{"formula": "tetragonal Co2 Rh1 Ta1", "sg": "P4/mmm, tetragonal", "xc": "GGA-PBE", "atomic volume [Å^3/atom]": 13.0}
{"formula": "LiCu2PS4", "sg": "Pmn21", "xc": "GGA-PBE", "atomic volume [Å^3/atom]": 18.3}
{"formula": "monoclinic B1 Co3 O5", "sg": "P2/m, monoclinic", "experiment": "B1 Co3 O5 (Pbam): volume = 9.47 Å³/atom (diffraction)", "xc": "r2SCAN+U", "atomic volume [Å^3/atom]": 9.4}
{"formula": "InSb2O6", "sg": "P-31m", "xc": "GGA-PBEsol", "atomic volume [Å^3/atom]": 12.9}
{"formula": "cubic boron phosphide (BP)", "sg": "Fm-3m, cubic", "experiment": "BP (F-43m): volume = 11.68 Å³/atom (diffraction)", "xc": "PET-OMat-S (machine-learned potential)", "atomic volume [Å^3/atom]": 9.7}
{"formula": "HgReO4", "sg": "P21/c", "xc": "r2SCAN+rVV10", "atomic volume [Å^3/atom]": 16.4}
{"formula": "orthorhombic Ca2 F1 P1", "sg": "Pnma, orthorhombic", "xc": "r²SCAN", "atomic volume [Å^3/atom]": 23.3}
{"formula": "tetragonal Cs1 H2 Rb1", "sg": "P4/mmm, tetragonal", "xc": "SevenNet-0 (machine-learned potential)", "atomic volume [Å^3/atom]": 30.4}
{"formula": "trigonal As2 Ca1 Mg2", "sg": "P-3m1, trigonal", "experiment": "volume = 23.26 Å³/atom (diffraction)", "xc": "GGA-PBEsol", "atomic volume [Å^3/atom]": 22.9}
{"formula": "Sr2Cu2SnSe4", "sg": "R-3m", "xc": "r²SCAN", "atomic volume [Å^3/atom]": 24.7}
{"formula": "monoclinic Co1 Nb1 O4", "sg": "C2/m, monoclinic", "experiment": "volume = 11.76 Å³/atom (diffraction)", "xc": "GGA-PBE", "atomic volume [Å^3/atom]": 12.0}
{"formula": "orthorhombic Cu1 Mn2 Na1 O6", "sg": "Cmcm, orthorhombic", "xc": "r2SCAN+rVV10", "atomic volume [Å^3/atom]": 11.7}
{"formula": "Pt2Ga3", "sg": "P-3m1", "experiment": "volume = 15.95 Å³/atom (diffraction)", "xc": "PET-OMat-S (machine-learned potential)", "atomic volume [Å^3/atom]": 17.0}
{"formula": "orthorhombic As4 K2 Mg3 Si1", "sg": "C222, orthorhombic", "xc": "r2SCAN+rVV10", "atomic volume [Å^3/atom]": 25.5}
{"formula": "Li3BiZn2O6", "sg": "C2/m", "xc": "r²SCAN", "atomic volume [Å^3/atom]": 10.1}
{"formula": "α-diplatinum silicide", "experiment": "volume = 15.49 Å³/atom (diffraction)", "xc": "PET-OMAD-S (machine-learned potential)", "remark": "doubtful", "atomic volume [Å^3/atom]": 15.2}
{"formula": "AgHgS", "sg": "Cmcm", "xc": "PET-OMAD-S (machine-learned potential)", "atomic volume [Å^3/atom]": 23.1}
{"formula": "β-tin", "case": "P = 4.5 GPa", "experiment": "Sn (I41/amd) at ambient pressure: volume = 27.05 Å³/atom (diffraction)", "xc": "PBE+D3(BJ)", "atomic volume [Å^3/atom]": 25.8}
{"formula": "hexagonal C1 Ru2 V2", "sg": "P63/mmc, hexagonal", "xc": "r²SCAN", "atomic volume [Å^3/atom]": 11.8}
{"formula": "Ba2TeS", "sg": "P4/mmm", "xc": "GGA-PBEsol", "atomic volume [Å^3/atom]": 37.2}
{"formula": "cubic Ir1 Pb2", "sg": "Fm-3m, cubic", "xc": "r²SCAN", "atomic volume [Å^3/atom]": 24.3}
{"formula": "orthorhombic Ga1 Ir1 La1", "sg": "Pnma, orthorhombic", "xc": "r²SCAN", "atomic volume [Å^3/atom]": 20.8}
{"formula": "rhombohedral H6 La1 Os1", "sg": "R-3m, rhombohedral", "xc": "r²SCAN", "atomic volume [Å^3/atom]": 9.8}
{"formula": "tetragonal Co1 Ir2 Ti1", "sg": "P4mm, tetragonal", "xc": "PET-OMat-S (machine-learned potential)", "atomic volume [Å^3/atom]": 14.2}
{"formula": "MnBe2P2", "sg": "P-4m2", "xc": "r2SCAN+rVV10", "atomic volume [Å^3/atom]": 15.1}
{"formula": "stishovite (SiO2)", "sg": "P42/mnm", "case": "-1% uniaxial strain along [100]", "experiment": "unstrained SiO2 (P42/mnm): volume = 7.76 Å³/atom (diffraction)", "xc": "BKS (force field)", "atomic volume [Å^3/atom]": 7.6}
{"formula": "monoclinic C1 Cl2 Hf1 Ti1", "sg": "P21/m, monoclinic", "xc": "GGA-PBEsol", "atomic volume [Å^3/atom]": 17.2}
{"formula": "LaRhGe3", "sg": "I4mm", "xc": "GGA-PBE", "atomic volume [Å^3/atom]": 20.2}
{"formula": "LuThO3Br", "sg": "P4/nmm", "xc": "optB86b-vdW", "atomic volume [Å^3/atom]": 17.1}
{"formula": "tetragonal Na1 P1 Pt2", "sg": "P4/nmm, tetragonal", "xc": "r²SCAN", "atomic volume [Å^3/atom]": 19.3}
{"formula": "LaNiO2", "sg": "P4/mmm", "xc": "r2SCAN+U+rVV10", "atomic volume [Å^3/atom]": 13.1}
{"formula": "tetragonal Cd1 H2 Pd2", "sg": "I4/mmm, tetragonal", "xc": "r²SCAN", "atomic volume [Å^3/atom]": 10.8}